Computed values

MoInSi₂ (P4/mmm, no. 123) by r2SCAN+rVV10, from the Fermi surface => mean plasma frequency 3.21 eV
LiGaH4 (Pmn21) by HSE06 => computed least direct gap 5.64 eV
isokite (CaMg(PO₄)F) by r²SCAN => volume 11 Å³/atom
L12 AgPt₃ by GGA-PBEsol (remark: without LO-TO splitting) => highest zone-center phonon frequency 205 cm-1
AgVTeO₅ (P2₁/c, no. 14) by r²SCAN => computed band gap 2.6 eV
cadmium thiogallate (CdGa₂S₄) by HSE06 => formation energy -0.8 eV/atom
KLi₂As (Pmmn, no. 59) by the RPA on formation and cohesion (on PBEsol's orbitals) => formation energy by the RPA -0.69 eV per atom, cohesive energy by the RPA 2.34 eV per atom
MgMn₂Ru (F4̄3m, no. 216) by r²SCAN => formation energy 0.0 eV/atom
TiAuIn (Cmcm, no. 63) by r²SCAN => density 10.58 g/cm³, energy above competing phases 42 meV/atom, cohesive energy 3.84 eV/atom, states at Fermi level 0.42 per eV per atom
SrAs₂O₆ (P3̄1m, no. 162) by r²SCAN => density 4.93 g/cm³, energy above competing phases -93 meV/atom, cohesive energy 4.66 eV/atom
antifluorite Li₂O, -3% biaxial strain in the (001) plane by PET-OMAD-S (machine-learned potential) => volume 8 Å³/atom; vs measured: unstrained Li2O (Fm-3m): volume 8.19 Å³/atom (diffraction)
Ca contact on GaP(110) with 3 monolayers of Si in between by r2SCAN => electron barrier 1.27 eV